Calculated properties

r²SCAN run on monoclinic V2AlGaO8 [Cm] (remark: without LO-TO splitting) finished: highest phonon wavenumber at q = 0 (without LO–TO splitting) = 974 cm^-1
RPBE+D3 run on zinc-blende gallium(III) antimonide, under an applied pressure of 3 GPa finished: calculated bandgap = 0.63 eV; vs expt.: GaSb (sphalerite, F-43m) at ambient pressure: band gap 0.7 eV
rVV10 run on tungstenite (tungsten(IV) sulfide) [P63/mmc], [11-20] axis strained uniaxially by -2.25% finished: atomic volume = 18.4 Å³ per atom; vs expt.: unstrained WS2 (P63/mmc): volume 17.68 Å³/atom (diffraction)
PBEsol run on cubic barium difluoride, under an applied pressure of 8 GPa finished: calculated bandgap = 7.23 eV; vs expt.: BaF2 (Fm-3m) at ambient pressure: band gap 10.5 eV
r²SCAN run on orthorhombic TlHgNa4 [Fmmm] finished: atomic volume = 28.6 Å³ per atom
r²SCAN run on cubic Mn2LiS4 [Fd-3m] (remark: the magnetic order is undecided) finished: magnetization M = 0.00 Bohr magnetons per atom
r2SCAN+U run on CrVO4-type VPO4 [Cmcm] finished: maximum local magnetic moment = 1.52 μB, J_s = 0.00 T, ferromagnetic stabilization energy relative to the lowest competing magnetic order = -22 meV per magnetic atom; vs expt.: ordered moment 0.8 μB (for V, at 2 K, by neutron diffraction, on a powder)
r²SCAN run on rhombohedral RhCuO2 [R-3m], using the CuAlO2 cell parameters finished: effective mass of electrons = 0.52 m0
r2SCAN+rVV10 run on ErTmN2 [R-3m] finished: crystal density = 10.99 g/cm3, energy relative to competing phases = 0 meV/atom
r2SCAN+D4 run on tetragonal P4H16N4 [I-4] finished: crystal density = 1.20 g/cm3, energy relative to competing phases = 50 meV/atom
r2SCAN+rVV10 run on beta-vanadia [P21/m] finished: electron density-of-states effective mass = 2.61 m0, m*_e along the lightest axis = 0.55 m0, energy separation to the next conduction band at the CBM = 0.15 eV, DOS effective mass m_d* for holes = 5.16 m0, lowest hole effective mass in any crystal direction = 2.55 m0, effective hole mass m_h* along the direction of largest mass = 5.14 m0
PET-OMat-S (machine-learned potential) run on antifluorite dilithium selenide [Fm-3m] finished: directionally averaged lattice thermal conductivity κ_L at room temperature = 8.572 W/m·K, mean phonon thermal conductivity κ_ph at room temperature, excluding phonon-isotope scattering = 9.185 W/m·K